DFT results

Compound & Symmetry & Method & Remark & Result & observed \\
\hline
Na2TcF7 & C2/c & HSE & - & calculated smallest direct gap 3.93 eV & - \\
Rb2AgPuCl6 & I4/m & HSE & - & calculated smallest direct gap 3.32 eV & - \\
AgBS2O8 & P4/ncc & HSE & - & calculated smallest direct gap 5.80 eV; bandgap calculated with spin–orbit coupling (SOC) 5.63 eV; calculated minimum vertical band gap in the presence of SOC 5.65 eV & - \\
TbCoO3 & Pnma & r2SCAN+U & 4f levels left out & calculated smallest direct gap 1.90 eV & - \\
Ca5Ge2Te2 & Cmce & HSE & - & calculated smallest direct gap 1.62 eV; bandgap calculated with spin–orbit coupling (SOC) 1.51 eV; calculated minimum vertical band gap in the presence of SOC 1.60 eV & - \\
monoclinic Cu2SiS3 & - & HSE & - & calculated smallest direct gap 2.51 eV & band gap = 2.56 eV (powder) \\
ordered K2ZnSn0.5Si0.5 & Amm2 & r²SCAN & - & calculated smallest direct gap 0.76 eV; bandgap calculated with spin–orbit coupling (SOC) 0.50 eV & - \\
Ca6Co3ScO12 & C2 & HSE & - & calculated smallest direct gap 2.75 eV & - \\